Compound; Space group; Case; Functional; Remark; Result; expt.
CoAs2O6; P-31m; -; r2SCAN+U; -; "vibrational Helmholtz energy A_vib at 50 K 82 meV atom⁻¹; vibrational Helmholtz energy A_vib at 100 K 82 meV atom⁻¹; vibrational Helmholtz energy A_vib at 200 K 76 meV atom⁻¹; vibrational Helmholtz energy A_vib at 298 K 64 meV atom⁻¹; vibrational Helmholtz energy A_vib at 600 K -4 meV atom⁻¹; vibrational Helmholtz energy A_vib at 1000 K -149 meV atom⁻¹"; -
CsAcSe2; R-3m; -; HISS; -; calculated band-gap energy 3.50 eV; -
BaGa2B2O7; Cmcm; biaxial ε∥ = -1.5%, (001) plane; TASK; -; calculated band-gap energy 6.23 eV; -
1L-GaTe in contact with WSi2(110); -; -; r2SCAN+rVV10 with HSE06 band edges; this method failed a lab check: a barrier's change between two contacts, against spectra; "electron Schottky barrier 0.459 eV; hole Schottky barrier 1.66 eV"; -
CuScHfSe4; Imma; -; DFT (r2SCAN); -; "stiffness matrix element C11 124 GPa; stiffness matrix element C12 42.6 GPa; stiffness matrix element C13 55.4 GPa; stiffness matrix element C22 111 GPa; stiffness matrix element C23 58.9 GPa; stiffness matrix element C33 103 GPa"; -
InSbS4; P2/m; -; r2SCAN+rVV10 and r2SCAN; -; "electron polaron coupling constant α 0.862; Eb (electron polaron) 30 meV; polaron mass for electrons 0.65 m₀; hole–LO-phonon Fröhlich coupling αh 1.16; binding energy of the hole polaron 41 meV; effective mass of the hole polaron 1.1 m₀"; -
Ga2AsSe4; P4/nnc; -; r2SCAN+rVV10; -; "centroid of the occupied As 4p PDOS (E_VBM = 0) -3.38 eV; 4p orbital population per Se atom (occupied states) 4.4; centroid of the occupied Se 4p PDOS (E_VBM = 0) -2.57 eV"; -
cubic quadruple perovskite CaMn7O12; -; Ca_Mn + Mn_Ca antisite pair, charge: 0; r2SCAN+U; -; formation energy of a close antisite pair 2.24 eV; -
Y2PdGa7; P4mm; -; DFT (r2SCAN); -; "EFG tensor eigenvalue Vzz for Pd -2.59 ×10²¹ V/m²; palladium electric field gradient (EFG) asymmetry parameter 0.00; magnitude of CQ(Pd) 41.3 MHz; highest pure quadrupole resonance frequency of palladium 12.4 MHz"; -
GeP3; R-3m; holes; r2SCAN+SOC; The undoped crystal's own electrons and holes change the coefficient by 10 μV/K or more up to 10²¹ per cm³ at 300 K, up to 10²¹ at 600 K and up to 10²¹ at 900 K, and the second set's often at heavier doping and lower temperature too. Those values hang on the overlap, and on giving electrons and holes the same relaxation time. r2SCAN can close a real gap. HSE06 gives these bands no gap; "thermoelectric power (TEP) at 300 K with doping of 1e+18 per cubic centimetre 3 uV/K; thermoelectric power (TEP) at 300 K with doping of 1e+19 per cubic centimetre 3 uV/K; thermoelectric power (TEP) at 300 K with doping of 1e+20 per cubic centimetre 3 uV/K; thermoelectric power (TEP) at 300 K with doping of 1e+21 per cubic centimetre 2 uV/K"; -
Cs3PbNp3S8; R-3m; -; r2SCAN+rVV10; -; "5p orbital population per Cs atom (occupied states) 6.0; Cs 5p-band center vs. EF (occupied states) -9.29 eV; 6s orbital population per Pb atom (occupied states) 1.9; Pb 6s-band center vs. EF (occupied states) -6.90 eV; 6p orbital population per Pb atom (occupied states) 1.6; 6d orbital population per Np atom (occupied states) 2.1"; -
Mo5Si3(100)/MgTa2O6(100) stack; -; -; r2SCAN+rVV10; -; "shortest film–substrate distance 1.99 Å; dipole potential step across the interface -0.99 eV"; -
Y2ZnB2; Cmmm; -; DFT (r2SCAN); -; "ε2 at 3 eV excluding the intraband (Drude) term 12; ε2 at 5 eV excluding the intraband (Drude) term 6.0"; -
Sc3RuPd2; P4/mmm; -; DFT (r2SCAN); -; "wavelength of the reflectance dip 390 nm; dip reflectivity R_dip 33 %"; -
Fd-3m C(110) on P3121 GeO2(10-11); -; -; r2SCAN+rVV10 with HSE06 band edges; -; "VBO (film − the substrate) 0.89 eV; CBO (film − the substrate) 0.76 eV"; -
MoCr4Pt; F-43m; -; DFT (r2SCAN); The state that began with all its spins parallel has lost its moments, and lies 5.5 meV per spin above this order in r2SCAN, which is far less than parallel spins do in the model. So its spins don't follow the model, and none of these values can be relied on; θCW -573 K; -
TlSe-type InGaSe2; I4/mcm; -; DFT (r2SCAN); -; V/N 26.1 Å³ per atom; -
HfTi2; P-62m; -; DFT (r2SCAN); -; "real permittivity ε′ at 633 nm 0.57; imaginary part of the relative permittivity at 633 nm 28"; -
MnFeCo2Pb2; Pmc2_1; -; DFT (PBEsol); -; ΔHf 0.43 eV atom⁻¹; -
Ca3CuRhO6; C2/c; O_i[0], 44-atom supercell, elemental reference states; MACE-MPA-0 (machine-learned potential); -; formation energy E_f 0.57 eV; -
Rb2Mn3Te4; Ibam; compare: mixture; DFT (PBEsol); -; "volume V from the PBE functional revised for solids (PBEsol) 30.54 Å³ per atom; formation energy calculated with the PBEsol functional -0.454 eV atom⁻¹; largest magnetic moment on any atom in GGA-PBEsol 3.88 μB"; -
diamond-cubic Ge; Fd-3m; Sb on Ge's site next to a vacancy of Ge; hybrid DFT (HSE06); -; "(0/-) acceptor level above the valence band 0.20 eV; (0/-) acceptor level below the conduction band 0.55 eV; (-/2-) double acceptor level above the valence band 0.36 eV; (-/2-) double acceptor level below the conduction band 0.39 eV; (2-/3-) triple acceptor level above the valence band 0.55 eV; (2-/3-) triple acceptor level below the conduction band 0.20 eV"; -
EuHfS3; Pnma; -; DFT (r2SCAN); -; magnitude of the spin contribution to the europium magnetic moment in the presence of SOC 6.70 μB; -
Co5Pt2PdNi2; P4/mmm; -; EAM (force field); -; bulk modulus B 190 GPa; -
Rb2LiPdF6; I4/mmm; -; DFT (r2SCAN); -; θCW -5.6 K; -
defect chalcopyrite ZnAl2Se4; -; -; DFT (r2SCAN); -; "electron DOS mass mde 0.23 m₀; conduction band effective density of states Nc at 300 K 2.7e+18 cm⁻³; CB1–CB2 separation 0.36 eV; hole mass 1.2 m₀; valence-band density-of-states effective mass 5.4 m₀; Nv at 300 K 3.2e+20 cm⁻³"; -
α-SnSe; Pnma; (101) surface plane, top layer half a plane of Sn, then Sn, from the bulk band edges; hybrid DFT (HSE06); -; CBM depth below vacuum 3.77 eV; SnSe (orthorhombic (GeS-type, Pnma)): surface electron affinity = 4.03 eV ((100) face, photoemission plus optical absorption)
Pd2MnIn; P4/mmm; -; DFT (r2SCAN); -; "nearest-neighbour bond length d(Pd–In) 2.77 Å; nearest-neighbour bond length d(Pd–Mn) 2.77 Å"; -
Cs3TeSe; P-6; -; r2SCAN+rVV10; -; "modulus of rigidity 6.2 GPa; elastic modulus 16.2 GPa; Poisson ratio (ν) 0.31; D_calc 4.29 g cm⁻³; K 14.4 GPa; elastic anisotropy index Aᵁ 0.41"; -
Nb3ZrSi2Sn2; P-6m2; -; PET-OMat-S (machine-learned potential); -; wavenumber of the lowest-lying optical phonon at the Brillouin zone centre (negative if imaginary) 50.29 1/cm; -
SrYMnSe4; P2_1/m; -; r2SCAN+rVV10; -; splitting between the top valence band and the next same-spin band 0.05 eV; -
DyMnB4; Pbam; double counting: fixed, bands: r2scan, kelvin: 600; r2SCAN+DMFT at 600 K with a fixed double counting, paramagnetic, with an assumed rate for phonons; with mostly assumed scattering; electrical resistivity at 600 K from dynamical mean-field theory 173 μΩ cm; -